crystal	symmetry	system	theory	remark	highest zone-center phonon frequency [cm-1]	lab value
cesium gold carbide CsAuC₂	P4/mmm, no. 123	-	B3LYP+SOC	without LO-TO splitting	2053	highest zone-centre phonon 1993 cm⁻¹ (powder, Raman)
reidite (ZrSiO₄)	-	biaxial ε∥ = +2.4%, (001) plane	r2SCAN	without LO-TO splitting	845	unstrained ZrSiO4 (I41/a): highest zone-centre phonon 887 cm⁻¹ (298 K, Raman)
La₃NTe₃	C2/m, no. 12	-	r²SCAN+rVV10	without LO-TO splitting	446	-
TaVCu₆Zn₄ intermetallic	I4/mmm, no. 139	at 10 gigapascals	MACE-MPA-0 (machine-learned potential)	without LO-TO splitting	245	-
HfRuIrAl intermetallic	F4̄3m, no. 216	-	r2SCAN	without LO-TO splitting	283	-
aluminum boride AlB₂	P6/mmm, no. 191	-1% strain applied along the [0001] axis	HSE06	without LO-TO splitting	1014	unstrained AlB2 (hexagonal AlB2-type, P6/mmm): highest zone-centre phonon 980 cm⁻¹ (Raman scattering)
velikite (SnHgCu₂S₄)	-	-	BEEF-vdW	without LO-TO splitting	316	-
B₃AlSb₃As	Amm2, no. 38	at 1.5 gigapascals	HSE06	without LO-TO splitting	624	-
MoNbGe₂Si₂	Amm2, no. 38	-	r2SCAN	without LO-TO splitting	341	-
diamond (C)	-	-1.2% strain applied along the [111] axis	r2SCAN	without LO-TO splitting	1360	unstrained C (diamond, Fd-3m): highest zone-centre phonon 1332 cm⁻¹ (single crystal, Raman)
Mg3Y6Cu2Ni	Cmmm	+1% biaxial strain in the (010) plane	PBEsol	without LO-TO splitting	217	-
BeCN₂	I4̄m2, no. 119	at 2.5 gigapascals	PBEsol	without LO-TO splitting	2182	-
Ti₄CoPd intermetallic	Cmmm, no. 65	-	HSE06	without LO-TO splitting	342	-
PuIn2	P6/mmm	-	r2SCAN	not the ground state; doubtful: it relaxed to a cell whose proportions differ from the given one's by over 8%; without LO-TO splitting	161	-
AuCs₅O₂S	P4/mmm, no. 123	-	HSE06	without LO-TO splitting	585	-
Sn2CuIn	P4/mmm	-	PBEsol	without LO-TO splitting	136	-